Gallium (Ga)'s electron affinity is 0.30 eV.

What is the electron affinity of radon (Rn)? It is zero or negative, since the atom doesn't bind an extra electron.

What is the electron affinity of rhodium (Rh)? It is 1.14 eV.

Calcium (Ca) has an electron affinity of 0.025 eV.

The electron affinity of praseodymium (Pr) is 0.11 eV.

Terbium (Tb) has an electron affinity of 0.13 eV.